Calculated properties

formula; symmetry; system; method; remark; result; observed
VRuAs; F-43m; -; HSE06 + SOC; -; "undoped carriers of each sign (600 K) 8.7e+15 per cm³; undoped carriers of each sign (900 K) 5.9e+17 per cm³"; -
Ge5Si9C2; Pm; Sn-on-Si substitution (site 4 of 9), 1-in-18 replacement; HISS+SOC; -; calculated gap between filled and empty levels 0.118 eV; -
C16H20Gd2O20S2; P-1; -; r²SCAN+rVV10; -; mean spins with what they induce (Gd) 7 μB; -
Sc5Rh6Al; Immm; -; r2SCAN; -; volume 15.9 Å³/atom; -
CaYAg2Ga4; Amm2; -; PBEsol; -; volume 19.0 Å³/atom; -
chalcopyrite AgInS2; I-42d; +1% uniaxial strain along [100]; HISS; -; lowest optical phonon at the zone centre (negative if imaginary) 42.04 cm⁻¹; -
Ca2NiRh4B4; Fmmm; -; r2SCAN; -; "mean Bader basin volume (Ca) 12.4 Å³; mean Bader basin volume (Ni) 13.1 Å³; mean Bader basin volume (Rh) 17.1 Å³; mean Bader basin volume (B) 9.3 Å³"; -
alpha-hafnium nitride bromide; -; -; r²SCAN+rVV10; -; calculated band gap 2.51 eV; -
RuTeSe; P213; 600 K; r2SCAN; -; "cubic forces at classical thermal displacements percent of harmonic 16; four phonon percent of heat carrying phonons scattering 7; tunnelling percent of conductivity 3"; -
Ca2RhIrO6; C2/m; -; r2SCAN; -; "elastic constant (C44) 63.0 GPa; elastic constant (C55) 69.2 GPa; elastic constant (C66) 95.5 GPa; elastic constant (C15) 2.3 GPa; elastic constant (C25) 4.1 GPa; elastic constant (C35) 0.0 GPa"; -
calcium thiocyanate; C2/c; 300 K; r2SCAN; -; isochoric heat capacity 1.77 MJ/(m³ K); -
fluorite-type niobium dihydride; Fm-3m; -; r2SCAN; -; "shear modulus 83 GPa; Young's modulus 216 GPa"; -
TaOI2Br; C2/m; -; r²SCAN+rVV10; -; "electron density of states mass 6.3 m_e; effective density of conduction states at 300 K 3.9e+20 per cm³; distance to the next conduction band 0.05 eV; hole mass 1.0 m_e; hole density of states mass 3.4 m_e; effective density of valence states at 300 K 1.6e+20 per cm³"; -
Zn(O2)F2; P2/c; -; r²SCAN+rVV10; -; "electrons per atom (filled shells, Zn 3d) 10; band centre from the valence band top (filled shells, Zn 3d) -4.52 eV; electrons per atom (filled shells, O 2p) 3.7; band centre from the valence band top (filled shells, O 2p) -4.63 eV; electrons per atom (filled shells, F 2p) 5.8; band centre from the valence band top (filled shells, F 2p) -4.25 eV"; -
Rh2Cu; C2/m; -; r2SCAN; -; "plasma frequency 4.20 eV; rms Fermi velocity 2.93 ×10⁵ m/s; resistivity times mean free path 9.25 ×10⁻¹⁶ Ω m²; lowest plasma frequency 3.23 eV; highest plasma frequency 5.26 eV; resistivity times mean free path along best axis 6.49 ×10⁻¹⁶ Ω m²"; -
La5IrAg2; Pbam; -; r2SCAN; -; resistivity times mean free path along worst axis 31.8 ×10⁻¹⁶ Ω m²; -
Rb2KInF6; Fm-3m; -; r2SCAN; -; "density 3.84 g/cm³; energy above competing phases 15 meV/atom; cohesive energy 3.98 eV/atom"; -
ε-Au3In; -; -; r2SCAN; doubtful: the k-mesh, or the interpolation on it, may be too coarse; "lattice constant a 4.693 Å; lattice constant b 6.021 Å; lattice constant c 5.211 Å; mean distance to the nearest neighbour 2.912 Å; shortest distance from Au to its first shell of neighbours 2.911 Å; longest distance from Au to its first shell of neighbours 3.035 Å"; a = 4.746, b = 5.864, c = 5.168 Å (X-ray diffraction, on the paper's own axes)
LaVSi3; P63/mmc; -; r2SCAN; -; "field gradient Vzz (La) 0.65 ×10²¹ V/m²; field gradient's asymmetry (La) 0.00; quadrupole coupling size (La) 3.22 MHz; highest NQR line (La) 0.689 MHz; field gradient Vzz (V) -0.92 ×10²¹ V/m²; field gradient's asymmetry (V) 0.00"; -
full-Heusler Fe2TiGe; Fm-3m; at 300 K; r2SCAN; -; "median free path (heat carriers) 41 nm; median speed (heat carriers) 3.0 km/s; median lifetime (heat carriers) 15 ps"; -
AuSn; Pm-3m; -; LAK; -; calculated band gap 0.00 eV; AuSn (B8_1, P63/mmc): band gap 0 eV (a metal, no gap)
amorphous HfSiO4; -; Nb on Hf's site; HSE06; "this method failed its lab check; a learned potential made the glass"; "standard deviation over sites of the transition level above valence band (+1/0) 0.28 eV; standard deviation over sites of the transition level above valence band (0/-1) 0.30 eV"; -
CrRh3; P63/mmc; -; PBEsol; -; volume 12.9 Å³/atom; -
Rb3PbPu3S8; R-3m; -; r²SCAN+rVV10; -; spin polarisation of current 100 %; -